Computed values

| Formula | Symmetry | System | Theory | Result | experiment |
|---|---|---|---|---|---|
| ThMnCuGe2 | P42/mmc | double counting: fixed, kelvin: 600 | PBEsol+DMFT at 600 K with a fixed double counting, paramagnetic | DMFT bandgap E_g in the PM phase 0.0 eV; largest persistent on-site moment along one axis in the paramagnetic DMFT solution 3.0 μB; largest equal-time local moment ⟨m_z²⟩^(1/2) from dynamical mean-field theory (DMFT) 3.26 μB | - |
| Mg4Rh7As6 | Im-3m | - | r²SCAN | volume 15.5 A^3/atom | volume = 15.43 Å³/atom (diffraction) |
| ordered In0.5Ga0.5P | P3m1 | +3.6% axial strain in the [0001] direction | PBEsol on HSE06 bands+SOC | isotropically averaged electron mobility μ_e at 300 K 3029 cm2/V·s; electron mobility μ_e in the loading direction at T = 300 K 3278 cm2/V·s; electron mobility μ_e at 300 K averaged over directions normal to the stress axis 2905 cm2/V·s; hole mobility at 300 K averaged over x, y and z 174.0 cm2/V·s; 300 K mobility of holes in the loading direction 89.42 cm2/V·s; average hole mobility perpendicular to the stress at 300 K 216.4 cm2/V·s | In0.5Ga0.5P (alloy, F-43m): electron mobility = 3000 cm²/(V s) (2e+15 carriers per cm³, 300 K, undoped, n-type), hole mobility = 40 cm²/(V s) (1e+18 carriers per cm³, 300 K, p-type, Zn-doped) |
| Cs2CaGeCl6 | Fm-3m | - | r2SCAN+rVV10 | volume 30.1 A^3/atom | - |
| CrVO3 | R-3 | - | r2SCAN+U+rVV10 | maximum local magnetic moment 2.40 μB; μ_0M 0.00 T; energy by which FM order is favored over the best competing order -24 meV per magnetic atom | - |
| Pt2Bi3 | P63/mmc | - | r2SCAN+rVV10 | total solar absorptance of a smooth, flat surface 32 %; average 400–700 nm optical absorption per particle volume for a small spherical nanoparticle in water 17.9 μm² per μm³ | - |
| Lu2MgHfO6 | P21/c | - | r2SCANh | calculated bandgap energy 6.56 eV | - |
| TiTaSi2 | P4/mmm | - | PBEsol | mean density of states in a window of roughly ±0.2 eV centred on E_F 0.594 states/eV per atom; average band velocity magnitude at E_F 4.055 10⁵ m/s; G_VRH 49.62 GPa; E_VRH 133.8 GPa; second-order elastic constant C11 215.9 GPa; second-order elastic constant C12 179.7 GPa | - |